Task: estimate the r²SCAN+rVV10 result for europium diselenide (Fddd, orthorhombic).
Answer: total magnetic moment per atom 2.22 μB/atom
Experiment gives EuSe2 (tetragonal, I4/mcm) a saturation moment per atom of 2.333 μB (single crystal, in a saturating field, 2 K, isothermal magnetisation).

Task: estimate the DFT (r2SCAN) result for NaPdH2 (R-3m).
Answer: total magnetic moment per atom 0.00 μB/atom

Task: estimate the DFT (r2SCAN) result for Th₂Si(P₂O₇)₃ (P6₃/m, hexagonal).
Answer: total magnetic moment per atom 0.00 μB/atom

Task: estimate the DFT (r2SCAN) result for yttrium sulfofluoride (Pnma, orthorhombic).
Answer: total magnetic moment per atom 0.00 μB/atom

Q: What does DFT (r2SCAN) give for CdSnS₂ (R-3m, rhombohedral)?
A: The total magnetic moment per atom is 0.00 μB/atom.

Q: What does DFT (r2SCAN) give for LaZn₂In₂ (I4/mmm, tetragonal)?
A: The total magnetic moment per atom is 0.00 μB/atom.

Q: What does DFT-PBE give for BaEu₂SiO₅ (I4/mcm, tetragonal)?
A: The total magnetic moment per atom is 1.56 μB/atom.

Q: What does DFT (r2SCAN) give for Si₄O₅(PO₄)₂ (P-1, triclinic)?
A: The total magnetic moment per atom is 0.00 μB/atom.

Q: What does DFT (r2SCAN) give for CsBeAuS₂ (Cmme, orthorhombic)?
A: The total magnetic moment per atom is 0.00 μB/atom.

Q: What does DFT (r2SCAN) give for PbFeO₃ (Pm-3m, cubic) (remark: the magnetic order is undecided)?
A: The total magnetic moment per atom is 0.80 μB/atom.

Task: estimate the DFT (r2SCAN) result for NaSr₂Pt₂ (Immm, orthorhombic).
Answer: total magnetic moment per atom 0.00 μB/atom

Task: estimate the r²SCAN+U result for gallium iron oxide (P6₃/mmc, hexagonal).
Answer: total magnetic moment per atom 0.00 μB/atom
Measurements on FeGaO3 (orthorhombic Pc2_1n, Pna21) find a saturation moment per atom of 0.09 μB (ceramic, 5 K, vibrating sample magnetometry).

Q: What does DFT (r2SCAN) give for CsZn₄Sb₃ (P-43m, cubic)?
A: The total magnetic moment per atom is 0.00 μB/atom.

Task: estimate the r²SCAN+U result for Cu3MnO6 (P-3m1).
Answer: total magnetic moment per atom 0.40 μB/atom

Task: estimate the r²SCAN+rVV10 result for calcium magnesium silicide (Pnma, orthorhombic).
Answer: total magnetic moment per atom 0.00 μB/atom

Task: estimate the DFT (r2SCAN) result for TaNi₆Al (P6₃/mmc, hexagonal).
Answer: total magnetic moment per atom 0.00 μB/atom